Calculated properties

Li$_8$Sr$_3$Ca$_3$Si$_4$N$_{12}$ [P1]
functional: HSE06
calculated minimum direct band gap: 3.97 eV
calculated E$_g$^SOC: 3.87 eV

black orthorhombic CsPbI$_3$
functional: M06-SX
calculated smallest valence-to-conduction band gap at the same k-point: 3.536 eV

TiSi(001)–In(101) interface
functional: r2SCAN+rVV10
work of separation W$_{sep}$: 1.66 J m-2
interfacial work of adhesion (bounded above by 2γ of the metal): 1.03 J m-2
contact angle: 0 deg
interfacial separation: 2.05 Å

AgZnVO4 [I-4]
functional: HSE06
calculated smallest valence-to-conduction band gap at the same k-point: 4.048 eV

Ba$_3$Ga$_3$NbSi$_2$O$_{14}$ [P321], temp. 300 K
functional: r²SCAN
phonon frequency below which 50% of the heat is carried for a grain size of 100 nm: 53 cm^-1
phonon frequency below which 90% of the heat is carried for a grain size of 100 nm: 212 cm^-1

Mg$_3$ZnTe$_4$ [P-43m], Zn-on-Te antisite
functional: r2SCAN+rVV10 with HSE06 band edges
remark: further charges may be stable
ZPL position for electron capture by a center of charge +1: 1.42 eV
Franck–Condon shift for electron capture at charge +1: 0.59 eV
mean phonon energy ħω for electron capture at q = +1: 17 meV
classical barrier for nonradiative electron capture in the +1 charge state: 0.30 eV
vertical emission energy for radiative electron capture by the +1 state: 0.83 eV
emission FWHM at 300 K for electron capture in charge state +1: 0.42 eV

La$_6$Ag$_5$Sn [Immm]
functional: r²SCAN
distance between the nearest lanthanum and silver atoms: 3.28 Å
distance between the nearest lanthanum and tin atoms: 3.35 Å

BaPd [Pnma]
functional: r²SCAN
product of resistivity and electron mean free path along the least favourable axis: 162 ×10⁻¹⁶ Ω m²

Ga$_2$AlAsTe$_3$(010) surface [Cm], film thickness 6.1 Å
functional: HSE03
calculated smallest valence-to-conduction band gap at the same k-point: 0.470 eV

NaSrCd$_2$GeBi [P3m1]
functional: G₀W₀@HSE06 with spin-orbit coupling
signed inversion gap at the G0W0 level (negative when bands are inverted): -0.32 eV
G₀W₀ margin of the topological class: 0.32 eV
lasting inversion energy E$_{inv}$ at the G_0W_0 level: 0.00 eV

Pt$_5$Cu$_4$Zn [P4/mmm]
functional: r²SCAN
product of resistivity and electron mean free path along the least favourable axis: 12.9 ×10⁻¹⁶ Ω m²

SrLa$_2$Si$_2$ [P4/mbm]
functional: r²SCAN
optical absorption per unit volume of a small spherical particle in water between 400 and 700 nm: 17 μm²/μm³
optical absorption per unit volume of a small spherical particle in water between 700 and 1350 nm: 4.3 μm²/μm³

MnScIrO$_6$ [P-31c]
functional: r2SCAN+U
vib. free energy (50 K): 68 meV per atom
vib. free energy (100 K): 67 meV per atom
vib. free energy (200 K): 60 meV per atom
vib. free energy (298 K): 46 meV per atom
vib. free energy (600 K): -33 meV per atom
vib. free energy (1000 K): -193 meV per atom

Ge$_2$OF$_2$ [C2/m]
functional: HSE06
optical dielectric constant: 3.57
RI: 1.89
linear birefringence: 0.094
reflectance in the transparent region below the gap: 0.095
α$_e$: 8.69 Å³ per formula unit

Pb$_3$Sn$_2$ [Cmcm]
functional: r²SCAN
cell volume per atom: 30.3 Å³/atom

BiS$_2$ [C2/m]
functional: rev-vdW-DF2
E$_{exf}$: 29.6 meV/Å²

amorphous TiO$_2$, substitutional Ru impurity at the Ti site
functional: HSE06
remark: this method failed its lab check; a learned potential made the glass
standard deviation over sites of the +1/0 transition level above the valence band edge: 0.24 eV
standard deviation over sites of the 0/-1 transition level above the valence band edge: 0.18 eV
standard deviation over sites of the -1/-2 transition level above the valence band edge: 0.13 eV

Sc2Se2Te [Immm], +1.5% biaxial strain in the (100) plane
functional: HSE12
calculated band gap E$_g$: 1.72 eV

La$_2$Pd$_4$AuSb$_3$ [P-4m2]
functional: r²SCAN
product of resistivity and electron mean free path along the least favourable axis: 55.4 ×10⁻¹⁶ Ω m²

LaAu$_2$AlO$_4$ [C2/m]
functional: WC
remark: doubtful: it includes the strain energy of another functional's geometry
ΔH$_f$: -1.88 eV/atom

IrCo(001) surface [I4$_1$/amd], film thickness 5.6 Å
functional: PET-OMat-S (machine-learned potential)
surface formation energy: 2.87 J m-2

FeB2 [Pnma]
functional: r²SCAN
ΔE(VB1–VB2): 0.00 eV

CsKRb$_2$Mg$_4$Sb$_4$ [I4mm]
functional: r²SCAN
m$_h$* (harmonic average over directions): 0.547 mₑ
highest Γ-point phonon frequency of the simulation cell: 266.0 cm^-1
mixing energy relative to CsRbMg$_2$Sb$_2$ and KRbMg$_2$Sb$_2$ in the P4mm structure: 1.778 meV per atom

ZnGe$_2$(NH$_3$)$_2$(CH$_3$)$_2$SeS$_3$ [P1]
functional: HSE06
calculated band gap E$_g$: 3.67 eV

Sr$_2$Pd$_6$Bi [C2/m]
functional: r²SCAN
imaginary dielectric function ε$_2$ (interband only) at 0.5 eV: 63
imaginary dielectric function ε$_2$ (interband only) at 0.75 eV: 33
imaginary dielectric function ε$_2$ (interband only) at 1 eV: 30
imaginary dielectric function ε$_2$ (interband only) at 1.25 eV: 26
imaginary dielectric function ε$_2$ (interband only) at 1.5 eV: 20
imaginary dielectric function ε$_2$ (interband only) at 2 eV: 13

Mg2V2O7 [C2/m], (110) surface, 15.1 Å film
functional: PBEsol
valence band maximum below the vacuum level: 7.41 eV

Sr$_2$IrO$_4$ [I4/mmm]
functional: r²SCAN
total magnetic moment per atom: 0.13 μ_B/atom
experiment: Sr2IrO4 (K2NiF4 type): saturation moment per atom 0.02 μB (in a saturating field, weak ferromagnetism of canted antiferromagnet, isothermal magnetisation)

BN [Fm-3m]
functional: LDA
cell volume per atom: 5.2 Å³/atom
experiment: BN (F-43m): volume 5.91 Å³/atom (diffraction)

Cu3Al [Pmmn], Al and Cu on each other's sites, charge: 0
functional: r²SCAN
antisite pair formation energy (nearby sites): 0.52 eV

SrGeO$_2$S [Cmcm]
functional: r²SCAN
V$_{zz}$(Sr): 2.57 ×10²¹ V/m²
η of the EFG at Sr: 0.26
unsigned quadrupole coupling constant (QCC) of Sr: 19.0 MHz
highest ν$_{NQR}$(Sr): 3.15 MHz
V$_{zz}$(Ge): 2.74 ×10²¹ V/m²
η of the EFG at Ge: 0.45

amorphous Al$_2$O$_3$, substitutional Si impurity at the Al site
functional: HSE06
remark: this method failed its lab check; a learned potential made the glass
standard deviation over sites of the +1/0 transition level above the valence band edge: 0.37 eV
standard deviation over sites of the 0/-1 transition level above the valence band edge: 0.60 eV
standard deviation over sites of the +1/-1 transition level above the valence band edge: 0.38 eV

V2AgCu [P4mm]
functional: rev-vdW-DF2
density of states N(E) averaged over approximately E$_F$ ± 0.2 eV: 1.023 states/eV per atom
average Fermi velocity: 2.827 10⁵ m/s